half-Heusler MgNiSb by DFT-LDA → volume 18 Å³/atom
rhombohedral perovskite LaNiO3 by DFT (PBEsol) → volume 11 Å³/atom; vs experimental value: volume = 11.25 Å³/atom (diffraction)
O2 Ru1 [P42/mnm, No. 136] by PET-OMat-S (machine-learned potential) → volume 11 Å³/atom; vs experimental value: volume = 10.46 Å³/atom (diffraction)
Ba3 Fe2 O9 Ti1 [P63mc, No. 186] by r2SCAN meta-GGA → volume 13 Å³/atom
F3 Li1 Mg1 [R-3, No. 148] by r2SCAN meta-GGA → volume 10 Å³/atom
ordered Cd0.25Zn0.75Se0.25S0.25Te0.5 [Cm, No. 8] by Stillinger-Weber (force field) → volume 26 Å³/atom
Al1 As1 by DFT (PBEsol) → volume 23 Å³/atom; vs experimental value: volume = 22.67 Å³/atom (diffraction)
Ac7CoN2 [P-3m1] by r2SCAN meta-GGA → volume 33 Å³/atom
Ge1 Pb1 S3 [Cmc21, No. 36] by r²SCAN+rVV10 → volume 26 Å³/atom
rock-salt TiC [Fm-3m], -1.6% biaxial strain in the (001) plane by DFT (PBEsol) → volume 10 Å³/atom; vs experimental value: unstrained TiC (Fm-3m): volume = 10.13 Å³/atom (diffraction)
wurtzite CdS, at p = 6 GPa by DFT (PBEsol) → volume 23 Å³/atom; vs experimental value: CdS (P63mc) at ambient pressure: volume = 25.12 Å³/atom (diffraction)
Bi1 Eu3 O6 [R3, No. 146] by r²SCAN+rVV10 → volume 16 Å³/atom
Pd1 Pt1 Se2 Sn2 [P21, No. 4] by r²SCAN+rVV10 → volume 21 Å³/atom
LiCuSe [Pca21] by r2SCAN meta-GGA → volume 17 Å³/atom
Ga3NAs2 [I-4m2] by PET-OMAD-S (machine-learned potential) → volume 18 Å³/atom
rocksalt ScSb [Fm-3m, No. 225] by revTPSS → volume 25 Å³/atom; vs experimental value: volume = 25.14 Å³/atom (diffraction)